We ran r2SCAN, quasi-harmonic to first order, at constant pressure, with the electrons' part, if any on cubic Pd3LaSe4 (Pm-3n) and found that its C_P (r²SCAN, T = 300 K) is 195.2 J/(mol K).
We ran PBEsol+DMFT on tetragonal Zn4Ag2Rh (I4/mmm) and found that its linear specific heat coefficient γ is 5.859 mJ/(mol K²).
When Ga0.4In0.32Zn0.28O1.36 glass is calculated with r2SCAN+rVV10 (remark: a learned potential made the glass), the S_vib at room temperature is 2.61 k_B per atom and the zero point energy E_ZP is 63.8 meV/atom.
When Sr10MnRu4O20 (I4/mmm) is calculated with r2SCAN+U, the distance to the convex hull is 6 meV/atom, the Fermi-level density of states is 0.15 per eV per atom, the γ_band is 12.2 mJ/(mol K²) and the ρ_calc is 5.79 g/cc.
When tetragonal ordered CoIn0.2Al0.8 (P4/mmm) is calculated with r2SCAN, the distance to the convex hull is 65 meV/atom, the cohesive energy (E_coh) is 4.41 eV/atom, the Fermi-level density of states is 0.25 per eV per atom, the γ_band is 1.20 mJ/(mol K²) and the ρ_calc is 7.08 g/cc.
We ran r2SCAN on Ba3In3Sn (C2/m) and found that its distance to the convex hull is 100 meV/atom, its cohesive energy (E_coh) is 2.97 eV/atom, its Fermi-level density of states is 0.53 per eV per atom, its γ_band is 8.68 mJ/(mol K²), its ρ_calc is 5.47 g/cc and its E_form (SOC) is -0.612 eV/atom.
We ran r2SCAN on L21 AlHfCu2 and found that its distance to the convex hull is 14 meV/atom, its cohesive energy (E_coh) is 4.79 eV/atom, its Fermi-level density of states is 0.28 per eV per atom, its γ_band is 2.68 mJ/(mol K²), its ρ_calc is 9.45 g/cc and its E_form (SOC) is -0.357 eV/atom.
When YNi3Cu9 (C2/m) is calculated with r2SCAN, the distance to the convex hull is 30 meV/atom, the cohesive energy (E_coh) is 4.18 eV/atom, the Fermi-level density of states is 0.45 per eV per atom, the γ_band is 13.8 mJ/(mol K²) and the ρ_calc is 8.51 g/cc.
When rhombohedral ordered Zr1.5Ti1.5Ir (R32) is calculated with PBEsol+DMFT, the linear specific heat coefficient γ is 12.976 mJ/(mol K²).
We ran PBEsol+DMFT on tetragonal NbZr2CN2(001) surface (I4/mmm) (thickness t = 13.7 Å) and found that its linear specific heat coefficient γ is 3.990 mJ/(mol K²).
We ran r2SCAN on tetragonal AlMgLa2N (P4/mmm) and found that its distance to the convex hull is 92 meV/atom, its cohesive energy (E_coh) is 4.33 eV/atom, its Fermi-level density of states is 0.26 per eV per atom, its γ_band is 3.05 mJ/(mol K²) and its ρ_calc is 4.90 g/cc.
We ran r2SCAN on rhombohedral magnesium cyanamide (MgCN2) (R-3m) and found that its lowest optical phonon frequency at Γ (imaginary shown as negative) is 265.2 cm^-1, its isotropically averaged linear thermal expansion coefficient (TEC) at room temperature is 10.31 ppm/°C, its CTE perpendicular to c at room temperature is 14.03 ppm/°C, its CTE ∥ c at room temperature is 2.869 ppm/°C, its Grüneisen parameter at room temperature is 1.244 and its heat capacity at room temperature under constant pressure is 64.56 J/(mol K).
When tetragonal NbSr2O4(100) surface (I4/mmm) (thickness t = 4.0 Å) is calculated with PBEsol+DMFT, the linear specific heat coefficient γ is 9.842 mJ/(mol K²).
When tetragonal MoGeSi (I4mm) is calculated with PET-OMAD-S (machine-learned potential), the lowest optical phonon frequency at Γ (imaginary shown as negative) is 200.2 cm^-1, the isotropically averaged linear thermal expansion coefficient (TEC) at room temperature is 8.418 ppm/°C, the CTE perpendicular to c at room temperature is 7.946 ppm/°C, the CTE ∥ c at room temperature is 9.363 ppm/°C, the Grüneisen parameter at room temperature is 1.771 and the heat capacity at room temperature under constant pressure is 67.92 J/(mol K).
We ran r2SCAN on monoclinic Al3Pt2Mg2 (C2/m) and found that its distance to the convex hull is 17 meV/atom, its cohesive energy (E_coh) is 4.48 eV/atom, its Fermi-level density of states is 0.24 per eV per atom, its γ_band is 3.92 mJ/(mol K²), its ρ_calc is 7.19 g/cc and its E_form (SOC) is -0.820 eV/atom.
When tetragonal NiPrSi (P4/nmm) is calculated with PBEsol+DMFT, the linear specific heat coefficient γ is 7.101 mJ/(mol K²).
When monoclinic Al7Ga2V2 (C2/m) is calculated with r2SCAN, the distance to the convex hull is 87 meV/atom, the cohesive energy (E_coh) is 3.81 eV/atom, the Fermi-level density of states is 0.39 per eV per atom, the γ_band is 10.1 mJ/(mol K²) and the ρ_calc is 4.19 g/cc.
When nickeline (nickel arsenide) (NiAs) (P63/mmc) is calculated with r2SCAN, the distance to the convex hull is 8 meV/atom, the cohesive energy (E_coh) is 4.05 eV/atom, the Fermi-level density of states is 0.46 per eV per atom, the γ_band is 2.18 mJ/(mol K²) and the ρ_calc is 7.87 g/cc. Experiment gives it a density of 7.784 g/cm³ (nickeline).
We ran PBEsol+DMFT on rhombohedral NbSrSb2 (R-3m) and found that its linear specific heat coefficient γ is 11.484 mJ/(mol K²).
We ran r2SCAN on tetragonal Ga2Ir2CoFeTi2 (P-4m2) and found that its distance to the convex hull is 41 meV/atom, its cohesive energy (E_coh) is 5.50 eV/atom, its Fermi-level density of states is 0.18 per eV per atom, its γ_band is 3.36 mJ/(mol K²), its ρ_calc is 11.4 g/cc and its E_form (SOC) is -0.655 eV/atom.
When orthorhombic MoMg2O4 (Pbca) is calculated with r2SCAN+U, quasi-harmonic to first order, at constant pressure, with the electrons' part, if any, the isobaric heat capacity Cp at room temperature from r2SCAN with a Hubbard U correction is 132.3 J/(mol K).
We ran r2SCAN+rVV10 on trigonal CrGa2Te4 (P-3m1) and found that its distance to the convex hull is 43 meV/atom, its cohesive energy (E_coh) is 3.21 eV/atom, its Fermi-level density of states is 0.35 per eV per atom, its γ_band is 5.81 mJ/(mol K²), its ρ_calc is 5.65 g/cc and its E_form (SOC) is -0.368 eV/atom.
When xenotime yttrium phosphate (YPO4) (I41/amd) is calculated with PET-OMAD-S (machine-learned potential), the isotropically averaged linear thermal expansion coefficient (TEC) at room temperature is 4.670 ppm/°C, the CTE perpendicular to c at room temperature is 4.259 ppm/°C, the CTE ∥ c at room temperature is 5.490 ppm/°C, the Grüneisen parameter at room temperature is 0.826, the heat capacity at room temperature under constant pressure is 101.22 J/(mol K) and the standard entropy at 298.15 K is 94.68 J/(mol K). In the lab, it shows a linear thermal expansion coefficient of 5.4 10⁻⁶/K (xenotime, high-temperature XRD), a linear thermal expansion coefficient of 6.2 10⁻⁶/K (zircon, 293 to 1273 K, dilatometer), a linear thermal expansion coefficient of 5.9 10⁻⁶/K (zircon, along c, 293 to 793 K, high-temperature XRD), a heat capacity of 103.81 J/(mol K) (298 K) and a standard entropy of 93.84 J/(mol K) (298.15 K, experimental value quoted from Gavrichev et al. 2010).
We ran r2SCAN+DMFT at 600 K with a fixed double counting on cubic GaMn8Ti7 (Pm-3m) (double counting: fixed, bands: r2scan, kelvin: 600) and found that its relative DMFT spectral weight of the magnetic ions at the poorer gap edge (taken as 0 for no gap or a gap set by a wide band) is 0.00 % and its electronic heat capacity coefficient by DMFT is 86 mJ/(mol K²).
We ran r2SCAN on tetragonal AlLaCa2N (P4/mmm) and found that its distance to the convex hull is 19 meV/atom, its cohesive energy (E_coh) is 4.03 eV/atom, its Fermi-level density of states is 0.70 per eV per atom, its γ_band is 8.20 mJ/(mol K²) and its ρ_calc is 3.53 g/cc.
We ran r2SCAN on tetragonal Pt2Zr2Ge (P4/mbm) and found that its distance to the convex hull is 245 meV/atom, its cohesive energy (E_coh) is 6.23 eV/atom, its Fermi-level density of states is 0.40 per eV per atom, its γ_band is 4.70 mJ/(mol K²), its ρ_calc is 11.42 g/cc and its E_form (SOC) is -0.898 eV/atom.
When rhombohedral ScInO3 (R3c) is calculated with PET-OMAD-S (machine-learned potential), the lowest optical phonon frequency at Γ (imaginary shown as negative) is 138.1 cm^-1, the isotropically averaged linear thermal expansion coefficient (TEC) at room temperature is 7.771 ppm/°C, the CTE perpendicular to c at room temperature is 5.378 ppm/°C, the CTE ∥ c at room temperature is 12.56 ppm/°C, the Grüneisen parameter at room temperature is 1.414 and the heat capacity at room temperature under constant pressure is 100.30 J/(mol K).
We ran r2SCAN on orthorhombic Ru6WSc5 (Cmmm) and found that its distance to the convex hull is 0.0 meV/atom, its cohesive energy (E_coh) is 6.05 eV/atom, its Fermi-level density of states is 0.42 per eV per atom, its γ_band is 12.0 mJ/(mol K²), its ρ_calc is 8.79 g/cc and its E_form (SOC) is -0.559 eV/atom.
When La2PtCuGe2 (P-6m2) is calculated with r2SCAN, the distance to the convex hull is 18 meV/atom, the cohesive energy (E_coh) is 5.16 eV/atom, the Fermi-level density of states is 0.47 per eV per atom, the γ_band is 6.66 mJ/(mol K²), the ρ_calc is 8.31 g/cc and the E_form (SOC) is -0.951 eV/atom.
When In0.67Zn0.33O1.34 glass is calculated with r2SCAN+rVV10 (remark: a learned potential made the glass), the S_vib at room temperature is 2.78 k_B per atom and the zero point energy E_ZP is 58.6 meV/atom.
When monoclinic IrRhCe2 (P21/m) is calculated with r2SCAN, the distance to the convex hull is 0.0 meV/atom, the cohesive energy (E_coh) is 5.97 eV/atom, the Fermi-level density of states is 1.22 per eV per atom, the γ_band is 11.52 mJ/(mol K²), the ρ_calc is 11.01 g/cc and the E_form (SOC) is -0.832 eV/atom.
We ran r2SCAN on Ti2Zn3In3 (Pmmm) and found that its distance to the convex hull is 25 meV/atom, its cohesive energy (E_coh) is 2.82 eV/atom, its Fermi-level density of states is 0.34 per eV per atom, its γ_band is 6.40 mJ/(mol K²) and its ρ_calc is 7.54 g/cc.